Simulation summary

We ran r²SCAN+rVV10 on trigonal indium(III) selenide [P-3m1] (remark: has imaginary modes; without LO-TO splitting) and found that its ω_max(Γ) is 210 1/cm. As measured, In2Se3 (3-layer polytype, R3m) has a highest zone-centre phonon of 247.5 cm⁻¹ (powder, Raman).
When A15 trichromium silicide (under biaxial strain of -3.6% in the (001) plane) is calculated with GGA-PBEsol (remark: without LO-TO splitting), the ω_max(Γ) is 492 1/cm.